Simulation summary

- triclinic HfTi7O16 (space group P1, triclinic): DFT-PBEsol cell volume per atom 10.9 A^3/atom
- orthorhombic Sc2Pt2Al (space group Immm, orthorhombic): DFT (LDA) cell volume per atom 17.4 A^3/atom
- In3SbTe2 (space group Immm): r2SCAN+rVV10 cell volume per atom 28.8 A^3/atom
- Ba3In2Sn3 (space group Cmcm): DFT-r2SCAN cell volume per atom 35.1 A^3/atom
- hexagonal Cs2NaP (space group P6_3/mmc, hexagonal): SevenNet-l3i5 (machine-learned potential) cell volume per atom 38.8 A^3/atom
- Tl3UPu3Te8 (space group R-3m): r2SCAN+rVV10 cell volume per atom 37.3 A^3/atom
- orthorhombic Ti2NbAl3 (space group Cmmm, orthorhombic): DFT-PBEsol cell volume per atom 15.9 A^3/atom
- Ca2CrNi3P4 (space group P-4m2): DFT-r2SCAN cell volume per atom 14.9 A^3/atom
- tetragonal V2Pb (space group I4/mmm, tetragonal): DFT-r2SCAN cell volume per atom 16.6 A^3/atom
- rhombohedral Ti2AlC (space group R-3m, rhombohedral): PET-OMAD-S (machine-learned potential) cell volume per atom 13.7 A^3/atom
- CuAu-ordered CuInS2 (space group P-4m2): DFT-PBEsol cell volume per atom 20.8 A^3/atom [expt.: CuInS2 (I-42d): volume 21.20 Å³/atom (diffraction)]
- orthorhombic InGa3PNAs2 (space group Pmm2, orthorhombic), 1 + 1 superlattice: DFT-PBEsol cell volume per atom 19.9 A^3/atom